Formula, Symmetry, System, Theory, Remark, Result, expt.
Y3Ru, Pnma, -, r2SCAN meta-GGA, -, resistivity times mean free path along worst axis 45.7 ×10⁻¹⁶ Ω m², -
HfTe4Cl6, "P-1, #2", -, r²SCAN+rVV10, -, mean Bader charge (Hf) 2.49 e; mean Bader charge (Te) 0.39 e; mean Bader charge (Cl) -0.67 e, -
Mn4Nb2O9, "P-3c1, #165", -, r²SCAN+U shifted to the HSE06 gap, -, onset of direct absorption at 1 per μm 3.58 eV; computed onset above band gap 0.06 eV; onset of direct absorption at 10 per μm 3.82 eV; direct absorption at 589 nm 0.00 per μm; efficiency of an ideal solar cell 0.5 μm thick by direct absorption 0.9 %, -
Na2ZnSbH, P21/m, 121Sb Mössbauer spectrum, r2SCAN meta-GGA, -, isomer shift against InSb (Sb) 1.20 mm/s; quadrupole coupling (Sb) -3.93 mm/s; field gradient Vzz (Sb) 8.96 ×10²¹ V/m²; field gradient's asymmetry (Sb) 0.31, -
Rb6HgS4, "P63mc, #186", -, r²SCAN+rVV10, -, hole mass (in the ab plane) 18 m_e; hole mass (along c) 3.0 m_e, -
SnS2, Pnnm, on the lattice of PbS2, HISS, -, computed smallest direct gap 1.481 eV, unstrained SnS2 (P-3m1): smallest direct gap = 2.88 eV (optical measurement)
MgRh3In2, "Cmmm, #65", -, r2SCAN meta-GGA, -, absorption of a small sphere in water (400 to 700 nm) 19 μm²/μm³; absorption of a small sphere in water (700 to 1350 nm) 5.9 μm²/μm³, -
Si(111)/TiN(111) heterointerface with As atoms occupying Si sites, -, sheet concentration of 1.95×10¹⁴ atoms/cm², r2SCAN meta-GGA, a lone dopant may differ; an idealized interface; this method failed its lab check, "energy relative to the main interface site (in place of Si, in the interior of Si) 0.98 eV; energy relative to the main interface site (in place of Si, in the sixth atomic layer of Si) 0.86 eV; energy relative to the main interface site (in place of Si, in the third atomic layer of Si) 0.00 eV; energy relative to the main interface site (in place of Si, in the second atomic layer of Si) 0.59 eV; energy relative to the main interface site (in place of Si, in the first atomic layer of Si) 0.46 eV", -
SrCaLaSbO6, P-1, 121Sb Mössbauer spectrum, r2SCAN meta-GGA, -, mean isomer shift against InSb 8.05 mm/s, -
CaLaMnMoO6, "Pc, #7", -, HSE06 hybrid DFT, -, computed least direct gap 1.89 eV, -
V2B3, "Cmcm, #63", at T = 600 K, r2SCAN meta-GGA, -, frequency below which heat is carried (50%) 143 cm-1; frequency below which heat is carried (90%) 248 cm-1, -
magnesium hexafluorostannate, "Fm-3m, #225", P = 8 GPa, GGA-PBEsol, -, static permittivity 5.0, -
C10H12F6O6, "P21, #4", -, r²SCAN+rVV10, -, computed least direct gap 5.58 eV, -
YPtGe2, Immm, -, r²SCAN + SOC, "The undoped crystal's own electrons and holes change the coefficient by 10 μV/K or more up to 10²¹ per cm³ at 300 K, up to 10²¹ at 600 K and up to 10²¹ at 900 K, and the second set's often at heavier doping and lower temperature too. Those values hang on the overlap, and on giving electrons and holes the same relaxation time. HSE06 gives these bands no gap", "undoped Seebeck coefficient (a, 300 K) 8 μV/K; undoped Seebeck coefficient (a, 600 K) 14 μV/K; undoped Seebeck coefficient (a, 900 K) 19 μV/K; undoped Seebeck coefficient (b, 300 K) 8 μV/K; undoped Seebeck coefficient (b, 600 K) 8 μV/K; undoped Seebeck coefficient (b, 900 K) 7 μV/K", -
HfSn2WSe8, P3m1, -, mBEEF, -, density of states within about 0.4 eV of the Fermi level 0.201 states/eV per atom, -
ScIrAl, "Pnma, #62", -, r2SCAN meta-GGA, -, volume 17.1 Å³/atom, -
KCO2N3, P21/c, -, r2SCAN meta-GGA, -, mean electron mass 6.40 m_e, -
CsK(H6TeO6)(SO4), "P21/c, #14", -, r2SCAN meta-GGA, -, mean electron mass 1.00 m_e, -
Ba3Y2O5F2, "I4/mmm, #139", -, r2SCAN meta-GGA, -, density 5.40 g/cm³; energy above competing phases 21 meV/atom; cohesive energy 6.10 eV/atom, -
Hf2Co2Cu, Immm, -, r2SCAN meta-GGA, -, "electrons per atom (filled shells, Hf 5d) 3.1; band centre from the Fermi level (filled shells, Hf 5d) -2.51 eV; electrons per atom (filled shells, Co 3d) 7.9; band centre from the Fermi level (filled shells, Co 3d) -2.12 eV; electrons per atom (filled shells, Cu 3d) 9.7; band centre from the Fermi level (filled shells, Cu 3d) -3.29 eV", -
LaSbSe, "P4/nmm, #129", -, r²SCAN+rVV10, -, states at the Fermi level 0.085 per eV per atom, -
Zn5Se4S, P3m1, -, r2SCAN meta-GGA, -, bulk over shear modulus 2.21; longitudinal sound speed 4.61 km/s; transverse sound speed 2.45 km/s; mean sound speed 2.74 km/s; Debye temperature 290 K; minimum lattice thermal conductivity 0.67 W/(m K), -
MnPd3Cu4, "I4/mmm, #139", -, r2SCAN meta-GGA, -, "electrons per atom (filled shells, Mn 3d) 5.5; band centre from the Fermi level (filled shells, Mn 3d) -3.45 eV; electrons per atom (filled shells, Pd 4d) 9.5; band centre from the Fermi level (filled shells, Pd 4d) -3.01 eV; electrons per atom (filled shells, Cu 3d) 9.8; band centre from the Fermi level (filled shells, Cu 3d) -2.68 eV", -
BaCrPdAs2, "I-4m2, #119", -, r2SCAN meta-GGA, -, quadrupole coupling size (Cr) 2.93 MHz; highest NQR line (Cr) 1.46 MHz; field gradient Vzz (As) -6.44 ×10²¹ V/m²; field gradient's asymmetry (As) 0.68; quadrupole coupling size (As) 48.4 MHz; highest NQR line (As) 26.0 MHz, -
YNi2(111)/hexagonal MoS2(0001) junction, -, -, r²SCAN+rVV10, -, shortest distance across 2.14 Å, -
Na3V(BO3)(PO4), "P21/m, #11", -, HSE06 hybrid DFT, -, computed band gap 3.25 eV, -
calcium sulfite, "P21/c, #14", at T = 600 K, r2SCAN meta-GGA, -, cubic forces at classical thermal displacements percent of harmonic 20; four phonon percent of heat carrying phonons scattering 21; tunnelling percent of conductivity 29, -
RhSbO4, "I41md, #109", -, r²SCANh, -, energy of formation -1.34 eV/atom, -
Ba3Zr2MoO9, C2/m, -, r²SCAN+U, -, energy of formation -3.34 eV/atom, -
Ba2YAuO6, "Fm-3m, #225", electrons in the conduction band, HSE06 + SOC, -, highest power factor over relaxation time (300 K) 38 ×10¹⁰ W/(m K² s); highest power factor over relaxation time (600 K) 84 ×10¹⁰ W/(m K² s); highest power factor over relaxation time (900 K) 120 ×10¹⁰ W/(m K² s), -
Ca5Ge3O11, P-1, "F on O's site, site 2i at 0.29 0.99 0.1", r²SCAN with HSE06 band edges, -, transition level above valence band (+1/-1) 3.72 eV; transition level below conduction band (+1/-1) 1.47 eV, -
NaLiGa2Si4O12, "C2, #5", -, r2SCAN meta-GGA, -, volume 10.3 Å³/atom, -